Calculations on Ra substituting for La in LaCuO3 (space group R-3c) (12.5% Ra) with DFT (r2SCAN) yield a unit-cell parameter a of 5.484 Å, a cell length c of 13.31 Å, an average bond length at the dopant site (9 nearest neighbors) of 2.818 Å and a ΔV/V (per-atom volumes) of 0.915 %. Calculations on In3GaV4O16 (space group C2) with hybrid DFT (HSE06) yield a unit-cell parameter a of 9.301 Å, a unit-cell edge length b of 11.23 Å, a cell length c of 6.641 Å, a crystallographic density D_x of 5.690 g/cc, a mean distance to the closest neighbouring atom of 1.813 Å and a β angle of the conventional unit cell of 132.7 °. Calculations on HgZnS2 (space group Pna2_1) (+2% equibiaxial strain in (001)) with hybrid DFT (HSE06) yield a unit-cell parameter a of 7.052 Å, a unit-cell edge length b of 8.179 Å, a cell length c of 6.468 Å, a crystallographic density D_x of 5.877 g/cc, a mean distance to the closest neighbouring atom of 2.422 Å and a distance from zinc to the closest atom in its first coordination shell of 2.364 Å. Calculations on Ni2AuZn (space group Cmmm) with DFT (r2SCAN) yield a unit-cell parameter a of 5.443 Å, a unit-cell edge length b of 6.667 Å, a cell length c of 2.839 Å, a crystallographic density D_x of 12.24 g/cc and a mean distance to the closest neighbouring atom of 2.578 Å. With DFT (PBEsol), we obtain for a (110) thin film of HfPtNiIn (around 9 Å in thickness) a unit-cell parameter a of 4.521 Å, a unit-cell edge length b of 6.394 Å, a mean distance to the closest neighbouring atom of 2.644 Å and a vertical height h between the lowest and highest atoms of 7.209 Å. Calculations on B20 iron monogermanide with DFT (r2SCAN) yield a unit-cell parameter a of 4.723 Å. Measurements on FeGe (P213) find a = 4.7 Å (cubic B20). With hybrid DFT (HSE06), we obtain for Ba2BiBr (space group R-3m) (-2% biaxial strain in the (0001) plane) a unit-cell parameter a of 4.965 Å, a cell length c of 24.21 Å, a crystallographic density D_x of 5.432 g/cc, a mean distance to the closest neighbouring atom of 3.468 Å, a distance from barium to the closest atom in its first coordination shell of 3.428 Å and a longest center-to-vertex distance in the Ba coordination polyhedron of 3.586 Å. Calculations on Ta5Ge3 (space group I4/mcm) with HSE06+D3 yield a unit-cell parameter a of 6.535 Å and a cell length c of 11.854 Å. In experiments on it, a = 6.599, c = 12.01 Å (α). Calculations on NbGe2 (niobium digermanide) (space group I4/mmm) (+0.75% equibiaxial strain in (001)) with DFT (r2SCAN) yield a unit-cell parameter a of 3.412 Å, a cell length c of 8.479 Å, a crystallographic density D_x of 8.012 g/cc, a mean distance to the closest neighbouring atom of 2.773 Å, a distance from germanium to the closest atom in its first coordination shell of 2.769 Å and a longest center-to-vertex distance in the Ge coordination polyhedron of 2.855 Å. As measured, unstrained NbGe2 (CrSi2 type, P6222) has a density of 8.2 g/cm³ (x-ray density). Calculations on wurtzite beryllium telluride (-0.75% equibiaxial strain in (11-20)) with DFT (r2SCAN) yield a unit-cell parameter a of 3.970 Å, a cell length c of 6.541 Å, a crystallographic density D_x of 5.054 g/cc, a mean distance to the closest neighbouring atom of 2.437 Å, a distance from tellurium to the closest atom in its first coordination shell of 2.437 Å and a longest center-to-vertex distance in the Te coordination polyhedron of 2.446 Å. In the lab, unstrained BeTe (F-43m) shows a density of 5.09 g/cm³. Calculations on CrPt4 (space group P-1) with DFT (PBEsol) yield a unit-cell parameter a of 3.859 Å, a unit-cell edge length b of 4.738 Å, a cell length c of 4.742 Å, a crystallographic density D_x of 19.10 g/cc, a mean distance to the closest neighbouring atom of 2.708 Å and a distance from platinum to the closest atom in its first coordination shell of 2.704 Å. With hybrid DFT (HSE06), we obtain for LiVSe2 (space group R3m) (-0.75% biaxial strain in the (0001) plane) a unit-cell parameter a of 3.350 Å, a cell length c of 20.20 Å, a crystallographic density D_x of 5.477 g/cc, a mean distance to the closest neighbouring atom of 2.508 Å, a distance from vanadium to the closest atom in its first coordination shell of 2.473 Å and a longest center-to-vertex distance in the V coordination polyhedron of 2.479 Å. With DFT (r2SCAN), we obtain for a S substitutional on Te (site 3 of 7) in Cd7ZnSeTe7 (space group Cm) (substitution level 1/21) a unit-cell parameter a of 7.860 Å, a unit-cell edge length b of 4.538 Å, a cell length c of 29.83 Å, an average bond length at the dopant site (4 nearest neighbors) of 2.583 Å and a ΔV/V (per-atom volumes) of -1.339 %. With DFT (r2SCAN), we obtain for ScV2Ga4 (space group I4/mmm) (P = 8 GPa) a unit-cell parameter a of 6.343 Å, a cell length c of 5.054 Å, a crystallographic density D_x of 6.953 g/cc and a mean distance to the closest neighbouring atom of 2.548 Å. Measurements on ScV2Ga4 (I4/mmm) at ambient pressure find a = 6.432, c = 5.216 Å (experimental value quoted from Grin et al.). Calculations on TiMo3Si2C6 (space group P3m1) (uniaxially strained by +0.75% along [0001]) with DFT (r2SCAN) yield a unit-cell parameter a of 3.152 Å, a cell length c of 16.78 Å, a crystallographic density D_x of 5.338 g/cc, a mean distance to the closest neighbouring atom of 1.958 Å, a distance from titanium to the closest atom in its first coordination shell of 1.980 Å and a longest center-to-vertex distance in the Ti coordination polyhedron of 2.146 Å. With hybrid DFT (HSE06), we obtain for Li(H2SeO3)(HSeO3) (lithium trihydrogen selenite) (space group Pc) a unit-cell parameter a of 5.488 Å, a unit-cell edge length b of 8.461 Å, a cell length c of 7.121 Å and a unit-cell angle β of 123.08 °. Calculations on B2 HfCo with DFT (PBE) yield a unit-cell parameter a of 3.169 Å. Experimentally, it has a = 3.165 Å (primitive cubic, powder, mechanically alloyed). Calculations on Ti3RuFe2Ge3 (space group Ima2) with DFT (PBE) yield a unit-cell parameter a of 7.095 Å, a unit-cell edge length b of 11.00 Å and a cell length c of 6.507 Å. With DFT (r2SCAN), we obtain for Li4OBr2 (space group I4/mmm) a unit-cell parameter a of 3.914 Å, a cell length c of 13.73 Å, a crystallographic density D_x of 3.215 g/cc and a mean distance to the closest neighbouring atom of 2.160 Å. Calculations on wurtzite zinc(II) selenide (uniaxially strained by +1% along [1-100]) with DFT (r2SCAN) yield a unit-cell parameter a of 4.024 Å, a cell length c of 6.561 Å, a crystallographic density D_x of 5.247 g/cc, a mean distance to the closest neighbouring atom of 2.455 Å, a distance from selenium to the closest atom in its first coordination shell of 2.455 Å and a longest center-to-vertex distance in the Se coordination polyhedron of 2.461 Å. As measured, unstrained ZnSe (wurtzite, P63mc) has a = 4 Å (metastable phase) and a density of 5.26 g/cm³ (300 K). With AM05, we obtain for Ba6Al4(B6O13)(B6O14)(BO3)2 (space group P-1) a unit-cell parameter a of 7.052 Å, a unit-cell edge length b of 13.979 Å, a cell length c of 14.734 Å, a unit-cell parameter α of 86.75 °, a unit-cell angle β of 89.13 ° and an interaxial angle gamma of 84.00 °. Calculations on HfTi2C2N (space group P3m1) with DFT (r2SCAN) yield a unit-cell parameter a of 3.123 Å and a cell length c of 7.613 Å. Calculations on SrO2 (strontium dioxide) (space group Pnma) with DFT (PBEsol) yield a unit-cell parameter a of 8.201 Å, a unit-cell edge length b of 4.873 Å, a cell length c of 5.145 Å, a crystallographic density D_x of 3.864 g/cc and a mean distance to the closest neighbouring atom of 1.824 Å. As measured, SrO2 (I4/mmm) has a density of 4.78 g/cm³. Calculations on trigonal silver fulminate (AgNCO) (space group R-3) with DFT (r2SCAN) (remark: doubtful: two programs disagree under PBEsol) yield a unit-cell parameter a of 15.57 Å and a longest center-to-vertex distance in the N coordination polyhedron of 1.230 Å. Experimentally, AgNCO (R-3) has a = 15.427, c = 5.726 Å (trigonal, single crystal, X-ray diffraction).